Computed values

| crystal | symmetry | functional | result | measured |
|---|---|---|---|---|
| FeCrO2F2 | Pmm2 | r2SCAN+U+rVV10 | maximum integrated spin magnetization within an atomic sphere 3.98 Bohr magnetons | - |
| Rb3BiNp2O9 | P-3m1 | r2SCAN+U | maximum integrated spin magnetization within an atomic sphere 1.11 Bohr magnetons | - |
| OsBr4 (osmium(IV) bromide) | Pbca, #61 | r2SCAN+rVV10 | maximum integrated spin magnetization within an atomic sphere 1.07 Bohr magnetons; average spin splitting within 1 eV below the valence band maximum 0.007 eV; avg. spin splitting (CBM to CBM + 1 eV) 0.005 eV; ΔE (lowest non-altermagnetic order minus lowest altermagnetic order) 0.7 meV per magnetic atom | - |
| PuHfO3 | Pnma, #62 | r2SCAN+U | maximum integrated spin magnetization within an atomic sphere 5.05 Bohr magnetons; ΔE (lowest non-altermagnetic order minus lowest altermagnetic order) -19 meV per magnetic atom | - |
| TiRhGa | P63/mmc, #194 | r²SCAN | maximum integrated spin magnetization within an atomic sphere 0.34 Bohr magnetons | - |
| Bi4MnTe7 | C2/m, #12 | r2SCAN+rVV10 | maximum integrated spin magnetization within an atomic sphere 4.40 Bohr magnetons | - |
| MgMnIr4Ga2 | P4/mmm, #123 | r²SCAN | maximum integrated spin magnetization within an atomic sphere 3.63 Bohr magnetons | - |
| Tl5US5 | C2/m, #12 | r2SCAN+rVV10 | maximum integrated spin magnetization within an atomic sphere 1.21 Bohr magnetons | - |
| Hf3Zr4Fe2 | P-1, #2 | r²SCAN | maximum integrated spin magnetization within an atomic sphere 1.62 Bohr magnetons | - |
| RbFeS2 | C2/c | r2SCAN+rVV10 | maximum integrated spin magnetization within an atomic sphere 3.24 Bohr magnetons | ordered moment 1.8 μB (powder, for Fe, neutron diffraction) |
| TlCrGeCl6 | P312 | r2SCAN+U+rVV10 | maximum integrated spin magnetization within an atomic sphere 2.73 Bohr magnetons | - |
| BaAc2MnS5 | I4/mcm, #140 | r2SCAN+rVV10 | maximum integrated spin magnetization within an atomic sphere 3.99 Bohr magnetons | - |